According to r2SCAN+rVV10, GaGeTe (0001) [R-3m] covered by Co2FeGa (111) [Fm-3m] has a shortest distance across the interface of 2.63 angstrom and a dipole potential step across the interface of 0.123 eV. According to r²SCAN, N on O's site in InGaZnO4 (P2/m) (an ordered alloy) (remark: N_O(+5) may not be converged; N_O(+4) may not be converged) has a (5+/4+) defect level above the top of the valence band of -0.74 eV. According to r2SCAN shifted to the HSE06 gap, monoclinic Li2NpPb3S6 (C2/m) has a calculated absorption onset relative to the band gap of 0.23 eV, a direct optical absorption onset E_onset at 10 μm⁻¹ of 3.18 eV, an optical absorption coefficient for vertical transitions at a wavelength of 589 nm of 0.032 per μm and a photovoltaic efficiency limit of a 0.5 μm film from direct optical transitions of 16.2 %. According to r²SCAN, cubic Mo3Sb7 (molybdenum antimonide) (Im-3m) has a modulus of rigidity (G) of 56.5 GPa, a Young's modulus E of 146 GPa, a Poisson's ratio (μ) of 0.29, a theoretical density of 8.51 g/cc, a bulk modulus B of 116 GPa and a universal anisotropic index of 0.17. When Mo3Sb7 (Im-3m) is measured, the bulk modulus is 117 GPa (300 K, resonant ultrasound spectroscopy). According to HSE06+D3(BJ), rhombohedral S8Sn3Zr (R-3m) (on the lattice of ZrSn3Se8) has a calculated direct gap Eg,dir of 1.340 eV. At the r²SCAN level, Y2Cr3O12 (P-1) shows an average QTAIM atomic volume of Y of 12.3 Å^3, an average QTAIM atomic volume of Cr of 6.7 Å^3 and an average QTAIM atomic volume of O of 14.1 Å^3. At the evGW0@r2SCAN level, trigonal Hg2MgTe4Zn (P3m1) shows a calculated band gap of 0.89 eV. According to r2SCAN+rVV10, orthorhombic AgGaSe2 (silver gallium selenide) (Pmn2_1) has a theoretical density of 5.62 g/cc. Experiment gives AgGaSe2 (chalcopyrite, I-42d) a density of 5.84 g/cm³ (X-ray). According to r²SCAN, CsCl-type iron rhodium has a V/N of 13.4 A^3/atom. As measured, it has a volume of 13.41 Å³/atom (diffraction). According to r²SCAN, hexagonal Y(CO3)F (yttrium fluorocarbonate) (P-62m) has a largest purely electronic Pockels coefficient rel of 0.27 pm/V. At the r²SCAN level, the titanium 2p core state in L12 Rh3Ti (reference: titanium, in space group 194) shows a Fermi-referenced EB of 454.26 eV, a BE shift of 0.46 eV, an initial-state shift of 0.35 eV and a final-state part of the XPS binding energy shift of 0.11 eV. At the r²SCAN level, a free-standing 2D crystal of rhombohedral BrClZr (R3m) (2 layers) shows a CBM effective mass of 0.87 m_e. According to r²SCAN, tetragonal CuHfPdSi2 (I-4m2) has an elastic tensor component C11 of 226 GPa, an elastic tensor component C12 of 135 GPa, an elastic tensor component C13 of 136 GPa, an elastic tensor component C33 of 279 GPa, an elastic tensor component C44 of 84.2 GPa and an elastic tensor component C66 of 95.7 GPa. According to r²SCAN, the (011) surface of CaCuRhO4 (Imma) (ending in O over Cu2Rh) has a WF of 4.56 eV. At the r²SCAN level, orthorhombic AgAu4Pt (Cmmm) shows a Re(ε) at 633 nm of -8.8 and an ε″(633 nm) of 15. According to GGA-PBEsol, ferroelectric lithium tantalate (R3c) (-1.6% biaxial strain in the (10-10) plane) has a lowest Γ-point phonon frequency excluding acoustic modes (imaginary reported as negative) of 140.8 cm⁻¹, an average high-frequency dielectric constant of 5.127 and an orientationally averaged refractive index in the long-wavelength limit of 2.264. In experiments on unstrained LiTaO3 (R3c), the electronic permittivity is 4.73 (single crystal, at 500 nm, in the basal plane, square of index near 500 nm, not long-wavelength limit) and the refractive index is 2.175 (single crystal, at 589 nm). According to r²SCAN, orthorhombic SrTa2O6 (strontium metatantalate) (Pnma) (at 300 K) has a median group velocity vg of the heat carriers in the direction of maximum thermal conductivity of 2.3 km s⁻¹ and a median heat-carrier lifetime in the most thermally conductive direction of 5.9 ps. According to r2SCAN+rVV10, Ba2Sr3CaS6 (C2/m) has a formation energy per atom of -2.44 eV atom⁻¹. At the r²SCAN level, BaCa2O3 (P-3m1) shows a theoretical density of 4.58 g/cc, an energy above the lowest-energy combination of other phases of 88 meV/atom and a cohesive energy per atom of 5.43 eV atom⁻¹. At the r2SCAN with HSE06 band edges level, O vacancy in Al2O3 (Pna21) (site 4a at 0.02 0.17 0.14) shows a zero-phonon line (ZPL) for electron capture at q = +1 of 3.61 eV, a Franck–Condon relaxation energy on electron trapping by the +1 charge state of 2.40 eV, a mean phonon energy ħω for electron capture at q = +1 of 49 meV, a Huang–Rhys factor S (lower bound, electron capture, q = +1) of 49.1, a classical electron capture barrier ΔEb (initial charge +1) of 0.15 eV and a luminescence peak if a centre of charge +1 captures an electron radiatively of 1.21 eV. At the r²SCAN level, orthorhombic GeLiNdO4 (Pbcn) shows a phonon cutoff frequency of 836 cm⁻¹, a highest zone-centre LO frequency of 836 cm⁻¹, a first moment of the normalized phonon density of states of 374 cm⁻¹, a Debye temperature from the first moment of the phonon density of states of 717 K, a largest phonon band gap of 125 cm⁻¹ and a ZPE of 69.5 meV/atom. According to vdW-DF-cx, substitutional As on the Se site (next to 3 Sn) in monoclinic PtS3SeSn (Cm) (1 in 6) (remark: doubtful: it includes the strain energy of another functional's geometry) has a substitutional energy of 1.54 eV. At the r2SCAN+rVV10 level, a randomly mixed alloy of (SbxRh1−x)2Te3 (x = 0.875) (R-3m) shows an avg. NN spacing (Sb–Te) of 3.08 angstrom and an avg. NN spacing (Rh–Te) of 2.71 angstrom. According to r²SCAN, tetragonal H2Li2Pt (I4/mmm) has a net magnetization of 0.00 μB/atom.